Compound, Symmetry, Case, Method, Result, experiment
KP₂ (potassium phosphide), P2₁/m, spin-unpolarized, r²SCAN+rVV10, crystal density 1.87 g/cc; cohesive energy per atom 3.12 eV per atom; total DOS at the Fermi energy 0.178 per eV per atom, -
δ-TiH₂, Fm3̄m, -, PBE, average volume per atom 7.2 Å³ per atom, volume = 7.42 Å³/atom (diffraction)
ZrVN, P4/nmm, -, PBE, magnetization M 0.00 μ_B/atom, -
6H-Ba₃SrTa₂O₉, -, -, r²SCAN+rVV10, average volume per atom 16.3 Å³ per atom, volume = 16.35 Å³/atom (diffraction)
LaAlGe (lanthanum aluminum germanide), I4₁md, -, revPBE, average volume per atom 24.2 Å³ per atom, volume = 23.23 Å³/atom (diffraction)
InSbSe₂Te, -, "isolated sheet, 180°-twisted bilayer, Te-on-Se stacking", PET-OMat-S+D3(BJ) (machine-learned potential), adhesion energy between the two layers 0.245 J m⁻², -
tetragonal Fe₂B, -, -, r2SCAN, largest atomic magnetic moment 2.45 Bohr magnetons; μ0M 1.97 T; magnitude of the spin polarization at the Fermi level 58 %, "ordered moment = 1.9 μB (tetragonal CuAl2-type, for Fe), saturation magnetisation = 1.51 T (293 K)"
MgO, Fm-3m, -3.6% biaxial strain in the (111) plane, HSE06, computed Eg 6.91 eV, "unstrained MgO (rocksalt, Fm-3m): band gap = 7.77 eV (300 K)"
BaHf(BO₃)₂, R3̄, -, r2SCAN, crystal density 5.53 g/cc; formation energy with respect to competing phases -38 meV per atom; cohesive energy per atom 6.99 eV per atom, -
RaInPbH (radium indium lead hydride), Pmn2₁, -, r²SCAN+rVV10, formation enthalpy -0.46 eV per atom, -
CsSiH3, R3m, -, r2SCAN, average volume per atom 24.0 Å³ per atom, -
CoCl₂ (cobalt chloride), P4₂/nmc, -, r²SCAN+U+rVV10, largest atomic magnetic moment 2.57 Bohr magnetons; μ0M 0.00 T; E(lowest non-FM order) − E(FM) -27 meV per magnetic atom, "CoCl2 (rhombohedral, R-3m): ordered moment = 3.1 μB (for Co, neutron diffraction)"